PET-OMat-S (machine-learned potential) gives RuPd3 (Pm-3m) (remark: without LO-TO splitting) a maximum zone-center phonon frequency (no LO-TO splitting) of 207 cm-1.
r²SCAN predicts that Zn$_{2}$HfTiO$_{6}$ (#146) (remark: without LO-TO splitting) has a maximum zone-center phonon frequency (no LO-TO splitting) of 765 cm-1.
r2SCAN+U predicts that ZnMnF$_{6}$ (#163) (remark: without LO-TO splitting) has a maximum zone-center phonon frequency (no LO-TO splitting) of 714 cm-1.
PET-OMAD-S (machine-learned potential) gives ordered InP$_{0.875}$Sb$_{0.125}$ (#115) (remark: without LO-TO splitting) a maximum zone-center phonon frequency (no LO-TO splitting) of 327 cm-1.
PET-MAD-S 1.6+D3(BJ) (machine-learned potential) gives ZnHg$_{3}$Se$_{2}$Te$_{2}$ (#35) (remark: without LO-TO splitting) a maximum zone-center phonon frequency (no LO-TO splitting) of 204 cm-1.
HSE predicts that Mg$_{3}$LaHf$_{2}$ (#123) (remark: doubtful: it relaxed to a cell whose proportions differ from the given one's by over 8%; without LO-TO splitting) has a maximum zone-center phonon frequency (no LO-TO splitting) of 258 cm-1.
HSE gives B$_{2}$PN (#115) (remark: without LO-TO splitting) a maximum zone-center phonon frequency (no LO-TO splitting) of 953 cm-1.
vdW-DF2 gives lithium trivanadate (#11) (remark: without LO-TO splitting) a maximum zone-center phonon frequency (no LO-TO splitting) of 990 cm-1.
GGA-PBEsol gives AlSiP (#156) (biaxially strained by -4.5% in the (0001) plane) (remark: without LO-TO splitting) a maximum zone-center phonon frequency (no LO-TO splitting) of 532 cm-1.
GGA-PBEsol gives ZrIr$_{6}$Al (#123) (remark: without LO-TO splitting) a maximum zone-center phonon frequency (no LO-TO splitting) of 281 cm-1.
r²SCAN predicts that NiAs-type titanium monoselenide (biaxially strained by -2% in the (11-20) plane) (remark: without LO-TO splitting) has a maximum zone-center phonon frequency (no LO-TO splitting) of 283 cm-1.
PET-OMat-S (machine-learned potential) predicts that Nb$_{5}$Ag (#123) (remark: without LO-TO splitting) has a maximum zone-center phonon frequency (no LO-TO splitting) of 217 cm-1.
HISS gives RuPtO$_{4}$ (#65) (+2.4% (001) biaxial strain, out-of-plane dimension fixed) (remark: doubtful: the run may have ended in a false, metastable or unconverged electronic or spin state; without LO-TO splitting) a maximum zone-center phonon frequency (no LO-TO splitting) of 768 cm-1.
PET-OMat-S (machine-learned potential) predicts that Sn$_{3}$Ge$_{2}$Pb$_{7}$ (#156) (remark: without LO-TO splitting) has a maximum zone-center phonon frequency (no LO-TO splitting) of 183 cm-1.
PET-OMat-S (machine-learned potential) gives Zn$_{4}$SSe$_{2}$Te (#156) (remark: without LO-TO splitting) a maximum zone-center phonon frequency (no LO-TO splitting) of 295 cm-1.
HSE gives mercury selenide (#154) (uniaxially strained by -2.25% along [1-100]) (remark: without LO-TO splitting) a maximum zone-center phonon frequency (no LO-TO splitting) of 237 cm-1. Measurements on unstrained HgSe (F-43m) find a highest zone-centre phonon of 133 cm⁻¹ (90 K, Raman scattering).
r²SCAN gives gadolinium oxyorthosilicate (#14) (remark: without LO-TO splitting) a maximum zone-center phonon frequency (no LO-TO splitting) of 1028 cm-1.
r²SCAN predicts that CaSn$_{2}$Se$_{3}$ (#164) (remark: without LO-TO splitting) has a maximum zone-center phonon frequency (no LO-TO splitting) of 210 cm-1.
PET-OMat-S (machine-learned potential) predicts that In2Ga3NAs4 (R3m) (remark: without LO-TO splitting) has a maximum zone-center phonon frequency (no LO-TO splitting) of 541 cm-1.
MACE-MPA-0 (machine-learned potential) predicts that Hf$_{4}$AgC$_{2}$S (#187) (remark: without LO-TO splitting) has a maximum zone-center phonon frequency (no LO-TO splitting) of 447 cm-1.
r²SCAN predicts that CrVO4-type thallium(III) phosphate (remark: without LO-TO splitting) has a maximum zone-center phonon frequency (no LO-TO splitting) of 1090 cm-1.
r²SCAN gives lithium trisilicate (#57) (remark: without LO-TO splitting) a maximum zone-center phonon frequency (no LO-TO splitting) of 1264 cm-1.
GGA-PBEsol gives CuMnSb (#129) (remark: without LO-TO splitting) a maximum zone-center phonon frequency (no LO-TO splitting) of 268 cm-1.
HSE gives GdPd2In (Fm-3m) (-1% biaxial strain in the (001) plane) (remark: without LO-TO splitting) a maximum zone-center phonon frequency (no LO-TO splitting) of 140 cm-1.
GGA-PBEsol gives ZrMo3CN3 (P3m1) (remark: without LO-TO splitting) a maximum zone-center phonon frequency (no LO-TO splitting) of 675 cm-1.
r²SCAN gives LaAsS$_{3}$ (#11) (remark: has imaginary modes; without LO-TO splitting) a maximum zone-center phonon frequency (no LO-TO splitting) of 404 cm-1.
EAM (force field) gives Ag$_{10}$PtAu (#69) (biaxially strained by -1.5% in the (100) plane) (remark: without LO-TO splitting) a maximum zone-center phonon frequency (no LO-TO splitting) of 185 cm-1.
HSE gives Zn$_{2}$Cd$_{2}$OTe$_{3}$ (#5) (remark: without LO-TO splitting) a maximum zone-center phonon frequency (no LO-TO splitting) of 444 cm-1.
r²SCAN predicts that Ba$_{2}$GeSe$_{4}$ (#40) (-2.4% (001) biaxial strain, out-of-plane dimension fixed) (remark: without LO-TO splitting) has a maximum zone-center phonon frequency (no LO-TO splitting) of 283 cm-1.
r²SCAN predicts that strontium oxide (#136) (remark: without LO-TO splitting) has a maximum zone-center phonon frequency (no LO-TO splitting) of 439 cm-1. Experimentally, SrO (Fm-3m) has a highest zone-centre phonon of 224 cm⁻¹.
GGA-PBEsol gives Ba2LaNbO6 (C2/m) (+2% uniaxial strain along [100]) (remark: without LO-TO splitting) a maximum zone-center phonon frequency (no LO-TO splitting) of 749 cm-1.
MACE-MPA-0 (machine-learned potential) gives Sr$_{2}$CrNbO$_{6}$ (#12) (P = 4 GPa) (remark: not the ground state; without LO-TO splitting) a maximum zone-center phonon frequency (no LO-TO splitting) of 816 cm-1.